Calculated properties

HSE06 predicts that La2TaN3O (Immm) has a calculated widest band gap in the vicinity of the Fermi level of 1.267 eV and a calculated electronic gap between occupied and empty levels of 1.267 eV. r2SCAN predicts that La2PtCu5 (Cmcm) has a DOS at the Fermi level (SOC included) of 0.49 per eV per atom and a SOC-corrected cohesive energy of 4.40 eV/atom. r2SCAN predicts that a neutral missing Bi atom in CoCuSnBi (P3m1) (36-atom cell) has an average outward relaxation of the first-neighbor shell around the defect of 0.051 Å and a maximum change in position of a host atom of 0.167 Å. r2SCAN gives MnNbO3 (R-3c) an optical reflectivity at a wavelength of 589 nm of 12.33 %, an optical constant n at 589 nm of 1.799, an absorption index k at 589 nm of 0.611, an optical constant n at 193 nm of 2.174 and an absorption index k at 193 nm of 1.102. r2SCAN+rVV10 predicts that MoRu2 (C2/m) has a DOS within ~0.2 eV of E_F of 0.786 states/eV per atom. r2SCAN predicts that CaInAlS4 (Cmcm) has a ratio of bulk to shear moduli (K/G) of 3.02, a longitudinal sound velocity v_L of 5.17 km s⁻¹, a transverse acoustic velocity of 2.48 km s⁻¹, a v_m of 2.79 km s⁻¹, a Debye temperature of 287 K and a minimum lattice contribution to the thermal conductivity of 0.67 W/m·K. HSE06 predicts that In3Cr2NiO6 (C2/m) (remark: not the ground state) has a calculated electronic band gap of 0.0 eV. r2SCAN gives Y2Fe (C2/m) a magnetic moment of 0.0 μB per atom. r2SCAN+SOC predicts that conduction electrons in Tl3VO4 (thallium(I) orthovanadate) (Imm2) has a thermoelectric power at 600 K and a carrier density of 1e+18 cm⁻³ of -754 μV K⁻¹, a thermoelectric power at 600 K and a carrier density of 1e+19 cm⁻³ of -556 μV K⁻¹, a thermoelectric power at 600 K and a carrier density of 1e+20 cm⁻³ of -358 μV K⁻¹ and a thermoelectric power at 600 K and a carrier density of 1e+21 cm⁻³ of -164 μV K⁻¹. r2SCAN predicts that MnNi3Al2 (P-3m1) has an abs(C_Q) for Al of 1.42 MHz and a maximum aluminum nuclear quadrupole resonance (NQR) frequency of 0.427 MHz. r2SCANh predicts that calcium metagermanate perovskite (Pnma) has an average volume per atom of 10 Å³/atom. As measured, CaGeO3 (Pnma) has a volume of 10.32 Å³/atom (diffraction). r2SCAN+rVV10 gives S substituting for Se in Sr2Mn2OSe2F2 (I4/mmm) (1 in 8) (remark: doubtful: it includes the strain energy of another functional's geometry) a substitutional energy of -0.3 eV.